Tables give the first ionisation energy of gold (Au) as 9.23 eV.

What is the first ionisation energy of mercury (Hg)? It is 10.44 eV.

The element thallium (Tl) has a first ionisation energy of 6.11 eV.

In the gas phase, lead (Pb) has a first ionisation energy of 7.42 eV as a free atom.

The first ionisation energy of bismuth (Bi) is 7.29 eV.

Tables give the first ionisation energy of polonium (Po) as 8.42 eV.